DFT results

crystal & space group & system & method & volume per atom [Å³ per atom] & lab value \\
\hline
BeCr2O4 & Fd-3m & - & GGA-PBE & 8.9 & - \\
CdBa2 & I4/mmm & - & rev-vdW-DF2 & 44.7 & volume = 46.23 Å³/atom (diffraction) \\
ordered Sc0.5In0.5N & P-4m2 & - & GGA-PBEsol & 14.8 & - \\
Sc2KF7 & Cmmm & - & r²SCAN & 14.0 & - \\
Cs2Po & Fm-3m & - & r2SCAN+rVV10 & 61.5 & - \\
Li6NiZn2Si3 & Imm2 & - & r²SCAN & 12.7 & - \\
burnt lime (CaO) & - & uniaxial [111] strain of +0.8% & GGA-PBEsol & 13.7 & unstrained CaO (Fm-3m): volume = 13.91 Å³/atom (diffraction) \\
In6HoNa & Fm-3m & - & r²SCAN & 24.7 & - \\
MnK2PoO6 & Fm-3m & - & PBE+U & 13.6 & - \\
La4H11 & I4/mmm & - & r2SCAN+rVV10 & 11.6 & - \\
nickel(IV) oxide (NiO2) & P-3m1 & - & GGA-PBE & 12.4 & - \\
Al3N2As & P3m1 & - & GGA-PBE & 13.9 & - \\
CuScS2 & P3m1 & - & BLYP & 19.5 & volume = 18.40 Å³/atom (diffraction) \\
WKRbO4 & Cmcm & - & r²SCAN & 20.5 & - \\
hexagonal close-packed elemental magnesium & - & ε_biax = -3% in the (0001) plane & GGA-PBE & 22.3 & unstrained Mg (P63/mmc): volume = 23.79 Å³/atom (diffraction) \\
CrCd2O4 & Fd-3m & - & r2SCAN+U & 12.6 & - \\